DFT-PBEsol predicts that layered LiCoO2 in R-3m has a coefficient of linear expansion at 300 K averaged over the three principal axes of 11.27 10⁻⁶/K, a Gruneisen gamma at 300 K of 1.383, a constant-pressure heat capacity at 300 K of 72.84 J/(mol K) and a S(298.15 K) of 52.32 J/(mol K). Experimentally, it has a linear thermal expansion coefficient of 13 10⁻⁶/K (polycrystal, 95% dense, 323 to 673 K, dilatometry), a heat capacity of 71.56 J/(mol K) (298.15 K, adiabatic calorimetry) and a standard entropy of 52.44 J/(mol K) (298.15 K, adiabatic calorimetry).
PET-OMAD-S (machine-learned potential) predicts that zinc-blende ZnSe in F-43m has a coefficient of linear expansion at 300 K averaged over the three principal axes of 6.982 10⁻⁶/K, a Gruneisen gamma at 300 K of 0.746, a constant-pressure heat capacity at 300 K of 47.54 J/(mol K) and a S(298.15 K) of 72.66 J/(mol K). As measured, it has a linear thermal expansion coefficient of 7.2 10⁻⁶/K (CVD), a Grüneisen parameter of 0 (zincblende, low-temperature limit, from thermal expansion), a heat capacity of 51.96 J/(mol K) (300 K, handbook value) and a standard entropy of 68.1 J/(mol K) (α, 298.15 K, Knudsen effusion).
PET-OMAD-S (machine-learned potential) gives marcasite FeS2 in Pnnm a coefficient of linear expansion at 300 K averaged over the three principal axes of 7.508 10⁻⁶/K, a Gruneisen gamma at 300 K of 1.404, a constant-pressure heat capacity at 300 K of 61.80 J/(mol K) and a S(298.15 K) of 52.65 J/(mol K). In the lab, it shows a heat capacity of 62 J/(mol K) (marcasite) and a standard entropy of 53.87 J/(mol K) (marcasite, 298 K). In the lab, FeS2 (pyrite, Pa-3) shows a linear thermal expansion coefficient of 9.13 10⁻⁶/K (313 K) and a Grüneisen parameter of 1.47.
PET-OMAD-S (machine-learned potential) predicts that TiRe in Pm-3m has a coefficient of linear expansion at 300 K averaged over the three principal axes of 6.472 10⁻⁶/K, a Gruneisen gamma at 300 K of 1.649, a constant-pressure heat capacity at 300 K of 46.36 J/(mol K) and a S(298.15 K) of 59.86 J/(mol K).
PET-OMAD-S (machine-learned potential) predicts that strontiofluorite (SrF2) has a coefficient of linear expansion at 300 K averaged over the three principal axes of 18.75 10⁻⁶/K, a Gruneisen gamma at 300 K of 1.747, a constant-pressure heat capacity at 300 K of 70.14 J/(mol K) and a S(298.15 K) of 82.71 J/(mol K). As measured, SrF2 (Fm-3m) has a linear thermal expansion coefficient of 18.1 10⁻⁶/K (fluorite, single crystal), a Grüneisen parameter of 1.604 (fluorite, 300 K), a heat capacity of 69.9 J/(mol K) (polycrystal, cast) and a standard entropy of 82.1 J/(mol K) (298 K).
PET-OMAD-S (machine-learned potential) gives rock-salt SrTe a coefficient of linear expansion at 300 K averaged over the three principal axes of 14.09 10⁻⁶/K, a Gruneisen gamma at 300 K of 1.236, a constant-pressure heat capacity at 300 K of 49.72 J/(mol K) and a S(298.15 K) of 92.12 J/(mol K).
PET-OMAD-S (machine-learned potential) predicts that Nb (at 2 GPa) has a coefficient of linear expansion at 300 K averaged over the three principal axes of 8.293 10⁻⁶/K, a Gruneisen gamma at 300 K of 1.667, a constant-pressure heat capacity at 300 K of 24.26 J/(mol K) and a S(298.15 K) of 36.80 J/(mol K). Experimentally, Nb (Im-3m) at ambient pressure has a linear thermal expansion coefficient of 7.2 10⁻⁶/K and a Grüneisen parameter of 1.58. Experimentally, Nb (bcc, Im-3m) at ambient pressure has a heat capacity of 24.9 J/(mol K) (293 K) and a standard entropy of 36.4 J/(mol K) (298.15 K).
DFT-PBEsol predicts that CsCl-type CaTl in Pm-3m has a coefficient of linear expansion at 300 K averaged over the three principal axes of 20.34 10⁻⁶/K, a Gruneisen gamma at 300 K of 1.548, a constant-pressure heat capacity at 300 K of 50.78 J/(mol K) and a S(298.15 K) of 95.76 J/(mol K).
PET-OMAD-S (machine-learned potential) predicts that hexagonal VB2 has a coefficient of linear expansion at 300 K averaged over the three principal axes of 5.245 10⁻⁶/K, a Gruneisen gamma at 300 K of 1.347, a constant-pressure heat capacity at 300 K of 45.51 J/(mol K) and a S(298.15 K) of 32.01 J/(mol K). In experiments on VB2 (P6/mmm), the linear thermal expansion coefficient is 7.6 10⁻⁶/K, the heat capacity is 46.98 J/(mol K) (298 K) and the standard entropy is 7.2 cal/(mol K) (298 K).
DFT-PBEsol gives Ta in Im-3m a coefficient of linear expansion at 300 K averaged over the three principal axes of 6.458 10⁻⁶/K, a Gruneisen gamma at 300 K of 1.712, a constant-pressure heat capacity at 300 K of 25.41 J/(mol K) and a S(298.15 K) of 41.36 J/(mol K). In experiments on it, the linear thermal expansion coefficient is 6.3 10⁻⁶/K (bcc), the Grüneisen parameter is 1.66 (298 K, heat capacity taken from Debye model, expansion and bulk modulus), the heat capacity is 25.3 J/(mol K) (293 K) and the standard entropy is 41.5 J/(mol K) (298.15 K, evaluated compilation).
DFT (LDA) predicts that cubic ScN has a coefficient of linear expansion at 300 K averaged over the three principal axes of 7.124 10⁻⁶/K, a Gruneisen gamma at 300 K of 1.733, a constant-pressure heat capacity at 300 K of 37.50 J/(mol K) and a S(298.15 K) of 28.48 J/(mol K). In the lab, it shows a linear thermal expansion coefficient of 8.4 10⁻⁶/K (face-centred cubic, 293 to 1343 K), a heat capacity of 37.1 J/(mol K) (298.15 K) and a standard entropy of 29.7 J/(mol K) (298.15 K).
PET-OMAD-S (machine-learned potential) gives YCu in Pm-3m a coefficient of linear expansion at 300 K averaged over the three principal axes of 14.14 10⁻⁶/K, a Gruneisen gamma at 300 K of 1.526, a constant-pressure heat capacity at 300 K of 49.58 J/(mol K) and a S(298.15 K) of 85.10 J/(mol K).
DFT-PBEsol gives Li2ZnCdAs2 in P-4m2 a coefficient of linear expansion at 300 K averaged over the three principal axes of 16.37 10⁻⁶/K, a Gruneisen gamma at 300 K of 1.345, a constant-pressure heat capacity at 300 K of 140.76 J/(mol K) and a S(298.15 K) of 193.56 J/(mol K).
DFT-PBEsol predicts that Nb7Au in Im-3m has a coefficient of linear expansion at 300 K averaged over the three principal axes of 7.457 10⁻⁶/K, a Gruneisen gamma at 300 K of 1.867, a constant-pressure heat capacity at 300 K of 196.48 J/(mol K) and a S(298.15 K) of 273.44 J/(mol K).
PET-OMAD-S (machine-learned potential) gives Sc4NiPd3Sb4 in P-43m a coefficient of linear expansion at 300 K averaged over the three principal axes of 10.29 10⁻⁶/K, a Gruneisen gamma at 300 K of 1.648, a constant-pressure heat capacity at 300 K of 287.4 J/(mol K) and a S(298.15 K) of 403.1 J/(mol K).
DFT-PBEsol gives carobbiite (KF) a coefficient of linear expansion at 300 K averaged over the three principal axes of 32.62 10⁻⁶/K, a Gruneisen gamma at 300 K of 1.586, a constant-pressure heat capacity at 300 K of 49.40 J/(mol K) and a S(298.15 K) of 66.38 J/(mol K). Measurements on it find a linear thermal expansion coefficient of 31.4 10⁻⁶/K (300 K), a Grüneisen parameter of 1.45 (298.15 K, thermodynamic), a heat capacity of 49.04 J/(mol K) (298 K) and a standard entropy of 66.57 J/(mol K) (298 K).